First-principles data

* monoclinic Rb3Ba2CeO6 (space group C2/m): DFT-r2SCAN formation energy -2.4 eV/atom
* Ta2PdS6 (space group C2/m), +1.5% biaxial strain in the (001) plane, other dimensions held: HSE06+D3(BJ) theoretical band gap 0.4 eV [measured: Ta2PdS6 (C2/m): band gap 0.82 eV (nanostructure, 3 layers)]
* monoclinic ScSnF7 (space group P2_1/c): DFT-r2SCAN highest phonon frequency 671 cm-1, mean phonon frequency 297 cm-1, Debye temperature of the mean phonon frequency 570 K, widest phonon gap 14 cm-1, zero point energy 55.3 meV/atom, isochoric specific heat at 298 K 0.623 J/(g K)
* cubic CsSn (space group P-43n), tin-119 Mössbauer spectra: DFT-r2SCAN mean isomer shift against CaSnO3 or SnO2 2.27 mm/s
* tetragonal RbSnTe2 (space group I4/mcm), fixed KSnTe2 cell: DFT-HSE06 density of states within about 0.2 eV of the Fermi level 0.244 states/eV per atom
* corundum-structured Al2O3(01−12) with a CuZn(110) overlayer: r²SCAN+rVV10 (remark: this method failed a lab check: a work of adhesion's change between two substrates) work of separation 0.990 J/m², work of adhesion (at most twice the metal's surface energy) 0.985 J/m², contact angle 113 degrees
* CoP (space group Pnma): DFT-r2SCAN largest atomic moment 0.31 μB, magnetisation 0.15 T, size of the spin polarisation at Fermi level 53 %, lead of parallel spins over the best other order 7 meV per magnetic atom
* monoclinic Bi2S3 (bismuth sulphide) (space group P2_1/c): DFT (LDA) electron effective mass 0.14 m_e [measured: Bi2S3 (Pnma): electron mass 0.76 m_e (polycrystal, 3.4e+19 carriers per cm³, 295 K)]
* monoclinic RbTlO (space group C2/m): r²SCAN+rVV10 electron mass (at 9° from [10−1]) 0.34 m_e, electron mass (at 30° from the normal to the ab plane) 0.46 m_e, electron mass (along b) 0.48 m_e
* monoclinic PdPtP4 (space group P2_1/c), wavelength: 630, thickness: 600, diameter: 10, bias: 0.5, gap: HSE06, bands: semilocal: HSE06, with r²SCAN's spin-orbit correction theoretical band gap in the photodiode 0.69 eV
* (112) tetragonal AgAu5Ga surface (space group P4/mmm): DFT-r2SCAN surface energy 0.8 J/m2
* NbCoSi (space group Pnma): DFT-r2SCAN interband ε2 (3 eV) 15, interband ε2 (5 eV) 12
* tetragonal LaGa2Sb (space group P4/mmm): MS-B86bl (remark: doubtful) mean Fermi velocity 6.054 10⁵ m/s
* cubic Mg6Ni16As7 (space group Fm-3m): PBEsol+DMFT at 600 K with a fixed double counting magnetic ions' share of the states at the poorer edge of the gap by DMFT, taken as 0 if there is no gap or a wide band sets it 0.00 %
* (110) tetragonal MnAlSi surface (space group I4mm), MnAlSi-terminated, with MnAlSi beneath: DFT-r2SCAN outer atoms move out from slab middle (Si) 0.01 Å, outer atoms move out from slab middle (Al) 0.02 Å, outer atoms move out from slab middle (Mn) -0.06 Å
* rhombohedral PdCu2Sn4 (space group R-3m): DFT-r2SCAN lattice constant a 4.277 Å, lattice constant c 27.03 Å, density 8.242 g/cm³, mean distance to the nearest neighbour 2.675 Å
* tetragonal AgFe2SbTe4 (space group I-42m): DFT-r2SCAN (remark: not the ground state) elastic constant C13 21.90 GPa, elastic constant C33 36.27 GPa, elastic constant C44 11.73 GPa, largest spin moment on one atom 3.104 μB, Poisson's ratio (Hill average) 0.325, longitudinal speed of sound in a polycrystal 2.756 km/s
* tetragonal Rb2HgSnSe4 (space group I-42m): perturbation theory (r²SCAN) electronic permittivity, as AMSET was given it 5.6
* monoclinic Nb7Mn4Pd2 (space group C2/m), double counting: fixed, bands: r2scan, kelvin: 600: r²SCAN+DMFT at 600 K with a fixed double counting magnetic ions' share of the states at the poorer edge of the gap by DMFT, taken as 0 if there is no gap or a wide band sets it 0.00 %
* (100) tetragonal SrNiGeN surface (space group P4/nmm), 3.8 Å thin film: DFT-r2SCAN (remark: doubtful) density of states within about 0.2 eV of the Fermi level 0.342 states/eV per atom
* cubic Cs3As (tricesium arsenide) (space group Fm-3m): DFT-PBEsol formation energy -0.3 eV/atom
* Cu3Au-type Ni3In, under uniaxial strain of +2.4% in the [001] direction: DFT-HSE06 (remark: without LO-TO splitting) highest zone-center phonon 252 cm-1
* cubic CaO(100)/SiC(110) [F-43m] stack: r²SCAN+rVV10 with HSE06 band edges valence offset (film less substrate) -1.26 eV, conduction offset (film less substrate) 1.83 eV
* orthorhombic BaAu6Bi2 (space group Immm): r²SCAN+rVV10 absorption of a small sphere in water (400 to 700 nm) 15 μm²/μm³, absorption of a small sphere in water (700 to 1350 nm) 5.4 μm²/μm³